DFT results

We ran r2SCAN on CsNa5As2 (P3m1) and found that its E_f is -0.50 eV atom⁻¹. When BaYS2 (R-3m) is calculated with r2SCAN, the mass density is 4.65 g cm⁻³, the energy relative to competing phases is 15 meV/atom, the atomization energy per atom is 5.35 eV atom⁻¹ and the DOS at the Fermi level is 0.37 per eV per atom. We ran r2SCAN+U on CuNi2O3 (C2/c) and found that its calculated electronic band gap is 1.11 eV. When cupric sulfide (Cm) is calculated with r2SCAN, the energy relative to competing phases is 12 meV/atom, the atomization energy per atom is 3.71 eV atom⁻¹ and the DOS at the Fermi level is 0.28 per eV per atom. In experiments on CuS (P63/mmc), the cohesive energy is 670.2 kJ/mol, or 3.473 eV per atom (298 K). When β-HfNBr (R-3m) is calculated with r2SCAN+D4, the mass density is 8.12 g cm⁻³ and the energy relative to competing phases is -153 meV/atom. We ran a learned potential, on a structure that the potential relaxed and DFT didn't on LaRh2Zn2 (I4/mmm) and found that its volume of the MLFF-optimized structure without DFT optimization is 18.35 Å³ per atom, its ΔE_f with both energy and relaxation from an ML potential instead of DFT is -0.532 eV atom⁻¹ and its ML-potential decomposition energy (negative if stable, structure relaxed by the potential and not by DFT) is 93 meV/atom. We ran PBEsol on zinc(II) oxide (F-43m) (under biaxial strain of +2.4% in the (001) plane) (remark: without LO-TO splitting) and found that its highest phonon wavenumber at q = 0 (without LO–TO splitting) is 386 cm^-1. Measurements on ZnO (P63mc) find a highest zone-centre phonon of 552 cm⁻¹ (the silent B1 mode, at 10 K, by inelastic neutron scattering, on a single crystal). We ran r2SCAN+U on MnFeF8 (Imm2) and found that its net magnetic moment μ is 0.00 Bohr magnetons per atom. When HgCd3S3Se (P3m1) (fixed HgZn3S3Se cell) is calculated with HSE06@PBE, the calculated lowest direct bandgap is 1.696 eV. We ran LDA on γ-TiCu (P4/nmm) and found that its volume per atom is 13.2 Å³ per atom. Measurements on TiCu (P4/nmm) find a volume of 14.22 Å³/atom (diffraction). When Pb6O(BO3)3F (Pbcm) is calculated with r2SCAN, the mass density is 7.32 g cm⁻³, the energy relative to competing phases is 2 meV/atom and the atomization energy per atom is 5.13 eV atom⁻¹. When LaAsSe (P4/nmm) is calculated with r2SCAN+rVV10, the net magnetic moment μ is 0.00 Bohr magnetons per atom. We ran r2SCAN on Sc2Ru12P7 (P-6) and found that its photon-energy span of the hyperbolic band is 0.00 eV, its C* is 1, its lightness index L* is 78, its colour coordinate a* is 0.00, its b* component in CIE L*a*b* color space is 1 and its minimum ħω_p over polarizations is 1.35 eV. When Ti2IrAl (P4/mmm) is calculated with MACE-MPA-0 (machine-learned potential) (remark: doubtful: it relaxed to a cell whose proportions differ from the given one's by over 8%), the single-crystal elastic constant C11 is 120.2 GPa, the single-crystal elastic constant C12 is 165.2 GPa, the single-crystal elastic constant C13 is 122.4 GPa, the single-crystal elastic constant C33 is 145.8 GPa and the single-crystal elastic constant C44 is 82.49 GPa. When KTiS2 (P6_3/mmc) is calculated with r2SCAN, the maximum atomic magnetic moment μ_max is 0.78 μ_B, the net magnetization is 0.00 T, the abs((N_↑ − N_↓)/(N_↑ + N_↓)) at E_F is 0.0 % and the energy by which FM order is favored over the best competing order is -1 meV per magnetic atom. When Ta2VMoC2 (P3m1) is calculated with PBEsol, the bulk resistivity × MFP, basal plane is 13.54 10⁻¹⁶ Ω m², the bulk resistivity × MFP, c direction is 13.56 10⁻¹⁶ Ω m², the Voigt-Reuss-Hill Poisson ratio ν_VRH is 0.282, the polycrystalline longitudinal elastic wave velocity v_l is 6.122 km/s, the S-wave velocity of the polycrystalline material is 3.371 km/s and the Debye temperature (elastic) is 481.3 K. We ran r2SCAN on CsGaH4 (F-43m) and found that its mass density is 2.79 g cm⁻³, its energy relative to competing phases is 14 meV/atom and its atomization energy per atom is 2.41 eV atom⁻¹. When TaFe3 (P-4m2) (double counting: fixed, kelvin: 600) is calculated with PBEsol+DMFT at 600 K with a fixed double counting, paramagnetic, the gap in the paramagnetic DMFT spectral function is 0.0 eV, the largest dynamically screened local magnetic moment along a single axis in the paramagnetic phase (DMFT) is 2.2 μ_B and the largest DMFT instantaneous local moment m_inst along the spin quantisation axis is 2.57 μ_B. We ran r2SCAN on Cd2ZnGe3O9 (P-3) and found that its volume per atom is 10.8 Å³ per atom. We ran r2SCAN on Ba2Ni3P3H (P4/mmm) and found that its transport spin polarisation P_t (negative for minority spin) is 0.0 %, its ω_p,min over all directions is 0.31 eV, its maximum directional plasma frequency ω_p,max is 5.10 eV, its bulk resistivity times mean free path, ρ_0λ is 14.0 10⁻¹⁶ Ω m², its ρλ along the best axis is 9.4 10⁻¹⁶ Ω m² and its r.m.s. velocity on the Fermi surface is 4.70 10⁵ m/s. When ferroelectric LN (R3c) is calculated with HSE06, the calculated electronic band gap is 5.03 eV. Experiment gives it a band gap of 4.0 eV (approximate). We ran r2SCAN+rVV10 on Hf3InN (Cmcm) and found that its net magnetic moment μ is 0.00 Bohr magnetons per atom. When Y2MgNi2 (Cmmm) is calculated with PBE, the net magnetic moment μ is 0.00 Bohr magnetons per atom. When Cr5O12 (P622) is calculated with r2SCAN+U, the net magnetic moment μ is 0.35 Bohr magnetons per atom. When 3C-SiC (F-43m) (at 5 GPa) is calculated with Tersoff (force field) (remark: without LO-TO splitting), the highest phonon wavenumber at q = 0 (without LO–TO splitting) is 1016 cm^-1. In experiments on SiC (3C (zinc blende), F-43m) at ambient pressure, the highest zone-centre phonon is 797.5 cm⁻¹ (292 K, FTIR reflectance). When tetragonal perovskite cesium lead trichloride (P4/mbm) is calculated with HSE06, the calculated minimum direct band gap is 2.94 eV. When LiCaSb (P-62m) is calculated with r2SCAN, the mass density is 3.72 g cm⁻³, the energy relative to competing phases is 8 meV/atom and the atomization energy per atom is 3.17 eV atom⁻¹. We ran r2SCAN on rocksalt tantalum monocarbide (Fm-3m) (+1.6% biaxial (001) strain at constant perpendicular cell length) and found that its lowest zone-center optical phonon frequency (negative if imaginary) is 486.4 cm^-1. We ran r2SCAN on fluorite-type LaH2 (Fm-3m) (-0.5% biaxial strain in the (001) plane) and found that its phonon contribution to the basal-plane electrical resistivity at 300 K is 21.22 uOhm cm, its phonon resistivity ρ_ph parallel to c at T = 300 K is 21.88 uOhm cm, its electron-phonon coupling strength λ is 0.259 and its electron mean free path (EMFP) at 300 K is 8.174 nm. When unstrained LaH2 (Fm-3m) is measured, the resistivity is 30 μΩ cm (295 K). We ran r2SCAN on Sr2Rh3CuP4 (P-4m2) and found that its volume per atom is 18.4 Å³ per atom. We ran r2SCAN+U on FeO (Immm) and found that its mass density is 5.84 g cm⁻³. In experiments on FeO (Fm-3m), the density is 6 g/cm³ (300 K). We ran PET-MAD-S 1.6 (machine-learned potential) on MgMoN2 (P63/mmc) (+2% biaxial strain in the (0001) plane, other dimensions held) and found that its energy relative to the unstrained structure is 15.70 meV/atom and its avg. in-plane stress (+ = tension) is 12.58 GPa.